cubic tripotassium antimonide (space group Fm-3m), Te_Sb, growth conditions most conducive to defect formation by r2SCAN+rVV10 with HSE06 band edges → energy of defect formation with the Fermi level at the gap centre -0.05 eV
monoclinic SbNO (space group Cc), (001)-plane biaxial strain: -0.5% by PBEsol → volume per atom 20.1 Å³ per atom
Cs3NaMo2O8 (space group P-3m1), gap: G0W0 by the Bethe-Salpeter equation (on r2SCAN's bands, from G0W0's gap) → calculated first bright exciton energy (based on the G0W0 gap) 4.92 eV
tetragonal RhIrPt (space group P4/nmm) by r2SCAN → unscreened Drude plasma frequency ħω_p 8.03 eV, lowest unscreened intraband plasma energy over electric-field directions 7.22 eV, negative of the ratio of the real to the imaginary part of the permittivity at 633 nm 1.0, solar energy absorption of an opaque layer 18 %, visible light transmittance of a 10 nm film 12 %, hyperbolic spectral bandwidth Δ(ħω) 0.00 eV
hexagonal Sc3Ir2PdSn3 (space group P-62m) by r2SCAN → G-modulus 66.0 GPa, Young's modulus 170 GPa, Poisson's ratio 0.29, density ρ 9.67 g/cm^3, bulk modulus under hydrostatic loading 130 GPa, universal anisotropy factor A_U 0.45
Ag3TlZrS4 (space group P-43m), on the lattice of Ag3TlTiS4 by RS-DDH → calculated energy gap 3.11 eV
tetragonal AgCdGaTe3 (space group I-42d), Zn_Ga by a hydrogen-like model (on r2SCAN's band mass) (remark: a hydrogen-like estimate) → dopant acceptor ionization energy E_A − E_V 0.04 eV, trap depth of the deepest defect level, relative to the nearest band edge 0.04 eV
trigonal MnCo3Ga2 (space group P-3m1), under uniaxial strain of -1.2% in the [1-100] direction by r2SCAN → mean lateral strain ε_lat 0.358 %
rutile chromium(IV) oxide (space group P42/mnm) by r2SCAN+U → bulk modulus 244 GPa [measured: bulk modulus = 235 GPa (powder, high-pressure X-ray diffraction)]
Ca4BiO(PO4)3 (space group P21/m) by r2SCAN shifted to the HSE06 gap + SOC → E_onset (direct absorption, α = 1/μm) 4.84 eV, calculated excess of the optical onset over the energy gap 0.16 eV, E_onset (direct absorption, α = 10/μm) 4.90 eV, direct-transition absorption coefficient α(589 nm) 0.00 per μm, photovoltaic efficiency limit of a 0.5 μm film from direct optical transitions 0.0 %
trigonal Zr2SbON3 (space group P-3m1) by r2SCAN → density ρ 4.88 g/cm^3, E_compound − E_competing phases 400 meV per atom, E_coh 5.77 eV per atom
hafnium zirconate (space group Pc), Ga_Hf, ordered alloy by HSE06 (remark: some electrons of Ga_Hf(-3) may be the host's own; the host may rearrange around Ga_Hf(-3)) → metastable transition level ε(−2/−3) measured from the VBM 5.17 eV, metastable transition level ε(−2/−3) measured down from the CBM 0.41 eV